K4UO2(PO4)2 (P42/nmc): calculated and measured properties

Volume
- calculated, r2SCAN: 16.59 Å³/atom
- measured: 17.03 Å³/atom (diffraction)